Simulation summary

At the HSE06 level, YTaN2O (P4mm) shows a lattice constant a of 3.894 Å, a lattice constant c of 4.618 Å, a density of 7.444 g/cm³, a mean distance to the nearest neighbour of 2.008 Å, a shortest distance from O to its first shell of neighbours of 1.855 Å and a longest distance from O to its first shell of neighbours of 1.855 Å.
According to PBEsol, a Cr substitutional on Au in L12-ordered Au3Cu (4.17% Cr doping) has a lattice constant a of 3.969 Å, a mean distance from the doped site to its 12 nearest neighbours of 2.773 Å and a change in volume per atom of -0.443 %.
At the PET-OMAD-S (machine-learned potential) level, the Mg-Sc-Pt compound Mg8ScPt6 (R-3) shows a shear modulus (Hill average) of 39.88 GPa, a Young's modulus (Hill average) of 104.5 GPa, an elastic constant C11 of 144.7 GPa, an elastic constant C12 of 70.44 GPa, an elastic constant C13 of 58.86 GPa and an elastic constant C33 of 160.7 GPa.
According to r²SCAN, the La-Rh-Zn compound La3Rh7Zn2 (R-3m) has a mean Bader charge (La) of 1.45 e, a mean Bader charge (Rh) of -0.67 e and a mean Bader charge (Zn) of 0.19 e.
According to r²SCAN+rVV10, the Au-Sn-Bi compound Au3Sn2Bi2 (C2/m) has an interband ε2 (3 eV) of 8.6 and an interband ε2 (5 eV) of 4.4.
According to r²SCAN, the strontium nickel titanium sulfide SrNiTiS3 (P21/m) has a bulk modulus of 72 GPa.
Experiment gives FePd3 (Pm-3m) a saturation moment per atom of 1.09 μB (experimental moment per formula unit). According to r²SCAN with spin–orbit coupling, the Fe-Pd compound FePd3 (R-3m) has a spin magnetisation of 0.82 T.
At the HISS+SOC level, CdSiN2 (I-42d) (5 GPa) shows a computed band gap of 3.93 eV.